Ga5Ag2Mg5 (C2/m) was studied in DFT (r2SCAN), where its V/N equals 18.9 A^3/atom. Within r2SCAN+rVV10+SOC, Ce2N2Se (P-3m1) (-1% (0001) biaxial strain) is found to have a V/N of 18.2 A^3/atom. CoMn (Pm-3m) (+4.5% [001] uniaxial strain) was studied in MACE-MPA-0 (machine-learned potential), where its V/N equals 12.0 A^3/atom. Rh2W (Immm) was studied in DFT (r2SCAN), where its V/N equals 14.3 A^3/atom. SnTaZrSe6 (P3m1) was studied in DFT (LDA), where its V/N equals 22.7 A^3/atom. Within DFT-PBEsol, ZrLaBa2O6 (C2/m) is found to have a V/N of 16.4 A^3/atom. V2SnO6 (P321) was studied in DFT (r2SCAN), where its V/N equals 10.4 A^3/atom. Within PET-OMat-S (machine-learned potential), ScHfN2 (P4/mmm) is found to have a V/N of 11.5 A^3/atom. Tl3K2CsF6 (C2/m) was studied in DFT (r2SCAN), where its V/N equals 21.9 A^3/atom. Within DFT (r2SCAN), MnNd4OSe6 (P63mc) is found to have a V/N of 23.7 A^3/atom. When it is measured, the volume is 22.90 Å³/atom (diffraction). Ti2CrSn4 (P-1) was studied in DFT (r2SCAN), where its V/N equals 21.4 A^3/atom. Within DFT (r2SCAN), CaBaCs4H8 (P4/nmm) is found to have a V/N of 24.9 A^3/atom.